Calculated properties

When a P-on-S substitution in GaS (gallium(II) sulfide) (R-3m) is calculated with r2SCAN+rVV10 with HSE06 band edges, the no. of unpaired electrons for defect charge 0 is 1 and the no. of unpaired electrons for defect charge -1 is 0.00. We ran r2SCAN on NbMn4Rh3 (P-6m2) and found that its largest local moment is 3.85 μB, its magnetization is 0.69 T, its magnitude of the spin polarisation of the Fermi-level density of states is 27 % and its lowest energy among non-FM spin configurations, referenced to FM is -176 meV per magnetic atom. We ran r2SCAN+U+rVV10 on Fe2GeI8 (C2/m) and found that its electron m* (∥ c) is 3.6 mₑ, its electron effective mass along b is 17 mₑ and its effective electron mass along a* is 42 mₑ. We ran r2SCAN with HSE06 band edges on Yb on AlAs(001) (remark: this method failed a lab check: a barrier's change between two contacts on one III–V crystal; this method failed a lab check: a barrier's change between two nitrides or other such compounds on Si or Ge) and found that its n-SBH is 0.0678 eV and its p-SBH is 1.93 eV. When SrAuCuSi2 (I-4m2) is calculated with r2SCAN (remark: without LO-TO splitting), the highest Γ-point phonon frequency is 364 cm^-1. When Ca3SbBr3 (Pm-3m) is calculated with r2SCAN+rVV10 shifted to the HSE06 gap, the direct absorption coefficient at 589 nm is 0.00 per μm and the ideal solar cell efficiency for a 0.5 μm thick absorber with direct absorption only is 13.2 %. We ran r2SCAN on Fe2Ge2Si (P4/mmm) and found that its V/N is 12 Å³ per atom. When a P-on-Si substitution in Cu2HgSiSe2S2 (Fmm2) (in the growth that favours it most) is calculated with r2SCAN with HSE06 band edges, the charge-state +1 formation energy (EF at the VB maximum) is 0.58 eV, the charge-state 0 formation energy (EF at the VB maximum) is 1.88 eV and the charge-state -1 formation energy (EF at the VB maximum) is 3.29 eV. We ran r2SCAN on Sc6Pt2In (Immm) and found that its CIELAB lightness L* is 77, its color coordinate a* is 2, its CIELAB b* is 7 and its metric chroma C*ab is 7. We ran PET-OMAD-S (machine-learned potential) on Cu3PSe4 (copper selenophosphate) (Pmn2_1) and found that its V/N is 20 Å³ per atom. In experiments on it, the volume is 20.45 Å³/atom (diffraction). When GaSb/In0.1875Ga0.8125P0.25Sb0.75 on GaSb(001) is calculated with HSE06+SOC, the ΔEc (In0.1875Ga0.8125P0.25Sb0.75 relative to GaSb) is -0.252 eV, the ΔEv (GaSb relative to In0.1875Ga0.8125P0.25Sb0.75) is 0.082 eV, the calculated Eg(GaSb) is 0.589 eV and the calculated Eg(In0.1875Ga0.8125P0.25Sb0.75) is 0.419 eV. When CsCl-type HoHg(111) on top of hexagonal Pt2B(0001) is calculated with r2SCAN+rVV10, the work of separation per unit area is 3.39 J m⁻², the minimum atom–atom distance between film and substrate is 2.81 Å and the ΔΦ (HoHg relative to Pt2B) is -1.34 eV.